Crystal & Space group & System & Method & Remark & Result & experiment \\
\hline
platinous sulfide & No. 84 & - & r2SCAN & - & calculated smallest direct gap 0.468 eV & PtS (P42/mmc): optical gap = 0.8 eV (298 K) \\
Sr6Te3SeS2 & C2/m & - & r2SCAN with spin–orbit coupling & - & undoped Seebeck coefficient (900 K) -440 μV/K & - \\
Pt3AuCd4 & P4/mmm & - & PET-OMAD-S (machine-learned potential) & - & shear modulus (Hill average) 41.71 GPa; Young's modulus (Hill average) 114.0 GPa; elastic constant C11 197.4 GPa; elastic constant C12 98.65 GPa; elastic constant C13 128.0 GPa; elastic constant C33 180.3 GPa & - \\
CsY2TlS4 & No. 187 & at the lattice parameters of CsY2TlSe4 & rVV10+SOC & without LO-TO splitting & highest zone-center phonon 268 cm-1 & - \\
Ca2La4PdPt5 & I4/mmm & - & PET-OMat-S (machine-learned potential) & - & transverse speed of sound in a polycrystal 1.505 km/s; elastic Debye temperature 175.2 K & - \\
In2Al2N3Sb & No. 6 & - & PET-OMat-S (machine-learned potential) & - & formation energy -0.3 eV/atom & - \\
BC8 elemental silicon & - & -0.5% equibiaxial strain in (111) & modified Tersoff (force field) & - & volume 18 Å³/atom & unstrained Si (Ia-3): volume = 18.26 Å³/atom (diffraction) \\
Sr5(AsO4)3F & No. 176 & - & r2SCAN & - & field gradient Vzz (As) 0.57 ×10²¹ V/m²; field gradient's asymmetry (As) 0.43; quadrupole coupling size (As) 4.27 MHz; highest NQR line (As) 2.20 MHz; field gradient Vzz (F) -1.10 ×10²¹ V/m²; field gradient's asymmetry (F) 0.00 & - \\
YPtAs & No. 194 & neutral antisite As on the Pt sublattice (As_Pt), 36-atom host supercell & MGGAC & - & density of states within about 0.4 eV of the Fermi level 0.300 states/eV per atom & - \\
NaMn(CN)3 & No. 148 & - & r2SCAN & - & calculated band gap 0.4 eV & - \\
GeVO4 & No. 109 & - & r2SCAN+U & - & highest phonon frequency 838 cm-1; mean phonon frequency 428 cm-1; Debye temperature of the mean phonon frequency 821 K; widest phonon gap 10 cm-1; zero point energy 79.6 meV/atom; isochoric specific heat at 298 K 0.559 J/(g K) & - \\
LiNb8O14 & No. 55 & - & r2SCAN & - & electrons per atom (filled shells, Nb 4d) 3.1; band centre from the Fermi level (filled shells, Nb 4d) -3.84 eV; electrons per atom (filled shells, O 2p) 4.9; band centre from the Fermi level (filled shells, O 2p) -4.97 eV & - \\
hexagonal GaN(11-20) covered by pyrochlore La2Sn2O7(100) & - & - & r2SCAN+rVV10 & - & shortest distance across 1.87 Å & - \\
cadmium diiodide & No. 166 & - & r2SCAN+rVV10 & - & mean on site force constant (Cd) 55 N/m; mean on site force constant (I) 53 N/m & - \\
Si4Ge3Sn & Cmm2 & neutral Sn vacancy, 32-atom cell, from the pure elements & rSCAN & doubtful: it includes the strain energy of another functional's geometry & formation energy 3.0 eV & - \\
monoclinic BiVO4(010) covered by cubic Xe(111) & - & - & r2SCAN+rVV10 & - & work of separation 0.202 J/m²; shortest distance across 3.48 Å; interface dipole -0.278 eV & - \\
HoPdGa & Pnma & - & PBEsol & - & lowest plasma frequency of any direction 3.11 eV; highest plasma frequency of any direction 4.43 eV; root-mean-square Fermi velocity 4.65 10⁵ m/s; resistivity times mean free path 15.2 10⁻¹⁶ Ω m²; resistivity times mean free path, along the best axis 12.7 10⁻¹⁶ Ω m²; resistivity times mean free path, along the worst axis 23.8 10⁻¹⁶ Ω m² & - \\
Ca8RhIn2 & No. 12 & - & r2SCAN & - & unscreened plasma energy of free electrons 2.03 eV; least unscreened plasma energy over polarisations 1.78 eV; lowest plasmon 10.02 eV; plasmonic quality −ε1/ε2 at 633 nm 0.42; sunlight absorbed by an opaque piece 44 %; daylight through a 10 nm film 36 % & - \\
NaCa2ReO6 & No. 14 & - & r2SCAN & - & volume 12 Å³/atom & - \\
Zr6MoBi2 & No. 189 & - & r2SCAN & - & formation energy -0.3 eV/atom & - \\
TaCo3 & No. 166 & - & r2SCAN & - & density 12.54 g/cm³; energy above competing phases 21 meV/atom; cohesive energy 5.62 eV/atom; states at Fermi level 0.75 per eV per atom & TaCo3 (α, Cu3Au type, Pm-3m): density = 12.25 g/cm³ (X-ray density, metastable phase, X-ray diffraction) \\
AgMgInF6 & No. 102 & F-site vacancy (V_F), 4c site (0.17, 0.17, 0.5), most favorable growth conditions for this defect & r2SCAN with HSE06 band edges & further charges may be stable & formation energy with Fermi level in mid gap 1.92 eV & - \\
LiBaCrF6 & P21/c & - & r2SCAN+U & - & energy above hull 3 meV/atom; density 4.28 g/cm³ & - \\
Al8Ge & No. 139 & Li in an interstitial position (Li_i) & r2SCAN & sensitive to the k-mesh, with the framework broken & binding energy of one added Li atom -1.46 eV & - \\